Calculated properties

Q: What does DFT (r2SCAN) give for orthorhombic ScZr₂Sb in Cmcm, #63?
A: The heat of formation is -0.63 eV per atom.

Q: What does DFT (r2SCAN) give for tetragonal Yb₅Ni₄Ge₁₀ in P4/mbm, #127?
A: The heat of formation is -0.62 eV per atom.

Q: What does PET-OMat-S (machine-learned potential) give for tetragonal Fe₃Co₄Sn in P4/mmm, #123?
A: The heat of formation is -0.02 eV per atom.

Task: estimate the DFT (r2SCAN) result for rhombohedral SrAl₂SnO₆ in R3, #146.
Answer: heat of formation -2.77 eV per atom

Q: What does MACE-MPA-0 (machine-learned potential) give for monoclinic Sr₂SnO₄ in P2₁/c, #14?
A: The heat of formation is -2.46 eV per atom.

Task: estimate the DFT (r2SCAN) result for monoclinic Mn₂Pd₃Zn in P2/m, #10.
Answer: heat of formation -0.55 eV per atom

Q: What does DFT (r2SCAN) give for tetragonal Pd₇PbP₂ in I4/mmm, #139?
A: The heat of formation is -0.45 eV per atom.

Q: What does DFT (r2SCAN) give for tetragonal K₂WMo₂ReO₁₂ in P4/mmm, #123?
A: The heat of formation is -2.14 eV per atom.

Measurements on InSe (R3m) find a formation enthalpy of -118 kJ/mol, or -0.6114 eV/atom (powder, 298 K, standard enthalpy from Barin's thermochemical tables).
Q: What does r2SCAN+rVV10 give for beta-InSe?
A: The heat of formation is -0.65 eV per atom.

Task: estimate the SOGGA result for HgPb2ZnTe4 in C2/m.
Answer: heat of formation -0.19 eV per atom

Q: What does r2SCAN+U give for orthorhombic RbBaMnO₄ in Pnma, #62?
A: The heat of formation is -2.24 eV per atom.

Task: estimate the r2SCAN+rVV10 result for Sr2AgP in R-3m.
Answer: heat of formation -0.75 eV per atom